{"formula": "La2FeSbO7", "sg": "Imma", "xc": "r2SCAN with spin–orbit coupling", "magneto-crystalline anisotropy energy density K_MCA [MJ/m³]": 0.081, "anisotropy energy E_ani [meV per magnetic atom]": 0.075}
{"formula": "α-titanium nitride iodide", "case": "T = 600 K", "xc": "r2SCAN+rVV10", "wavenumber below which modes carry 50% of the heat in a polycrystal with 100 nm grains [1/cm]": 89, "wavenumber below which modes carry 90% of the heat in a polycrystal with 100 nm grains [1/cm]": 518}
{"formula": "cubic zinc sulfide", "xc": "r2SCAN+rVV10", "computed band gap [eV]": 2.7, "experiment": "band gap = 3.66 eV (zincblende, 300 K)"}
{"formula": "AlGa2P2Sb", "sg": "No. 8", "case": "-1% (100) biaxial strain", "xc": "LDA", "strain energy [meV per atom]": 2.241, "direction-averaged in-plane stress σip (positive for tension) [GPa]": -1.646}
{"formula": "Hf3Zn2Zr", "sg": "No. 123", "xc": "r2SCAN", "ħω_p [eV]": 3.41, "root mean square (RMS) electron velocity on the Fermi surface [×10⁵ m/s]": 3.59, "ρλ [×10⁻¹⁶ Ω m²]": 16.8, "minimum unscreened plasma frequency [eV]": 1.87, "maximum plasma frequency [eV]": 3.96, "ρ0λ along the best axis [×10⁻¹⁶ Ω m²]": 12.9}
{"formula": "DyIO6Sr", "sg": "No. 163", "xc": "HSE06", "remark": "4f levels left out", "computed Eg^dir [eV]": 4.63, "computed fundamental gap including spin–orbit effects [eV]": 4.53, "computed smallest same-k valence-to-conduction gap with SOC [eV]": 4.61}
{"formula": "Cl2CsCu2I", "sg": "No. 11", "xc": "r2SCAN+rVV10", "remark": "without LO-TO splitting", "top zone-centre optical mode [1/cm]": 242}
{"formula": "Ir3Mg2Sn", "sg": "No. 166", "xc": "r2SCAN", "NN Ir–Sn separation [Å]": 2.60, "nearest-neighbour Mg–Mg distance [Å]": 3.00}
{"formula": "CoMgO6Sr3", "sg": "No. 15", "xc": "r2SCAN+U shifted to the HSE06 gap", "static refractive index n(0)": 2.08, "electronic dielectric constant": 4.34, "real part of the complex refractive index at 589 nm": 2.19, "optical anisotropy Δn in the long-wavelength limit": 0.070, "birefringence at 589 nm": 0.091, "Abbe number (νd)": 12}
{"formula": "BaCuRhZn", "sg": "No. 160", "xc": "r2SCAN", "average partial charge on barium by Bader partitioning [e]": 1.19, "average partial charge on rhodium by Bader partitioning [e]": -0.96, "average partial charge on copper by Bader partitioning [e]": -0.26, "average partial charge on zinc by Bader partitioning [e]": 0.03}
{"formula": "Ge2PdSn3Sr3", "sg": "No. 189", "xc": "r2SCAN", "electronic density of states at the Fermi level N(EF) [per eV per atom]": 0.35}
{"formula": "IrNi14Ru", "sg": "No. 38", "xc": "r2SCAN", "nearest-neighbour Ni–Ni distance [Å]": 2.46, "NN Ni–Ir separation [Å]": 2.49, "NN Ni–Ru separation [Å]": 2.49}
{"formula": "Fe4MnSi2V", "sg": "No. 166", "xc": "r2SCAN", "modulus of rigidity [GPa]": 140, "elastic modulus [GPa]": 351, "Poisson's ratio": 0.26, "calculated density [g/cm3]": 7.40, "bulk modulus −V(∂P/∂V) [GPa]": 243, "universal anisotropy factor AU": 0.32}
{"formula": "HfSe3/In2Se3-tet vdW heterojunction", "xc": "r2SCAN+rVV10 with HSE06 band edges", "Ec(HfSe3) - Ec(In2Se3-tet) [eV]": -0.636}
{"formula": "InSbSe3", "sg": "No. 9", "xc": "r2SCAN", "computed minimum direct band gap [eV]": 1.274, "experiment": "InSbSe3 (Pnma): band gap = 0.92 eV (optical measurement)"}
{"formula": "Cd2Hg2MgS5", "sg": "No. 12", "xc": "PBEsol", "cell volume per atom [Å³ per atom]": 20}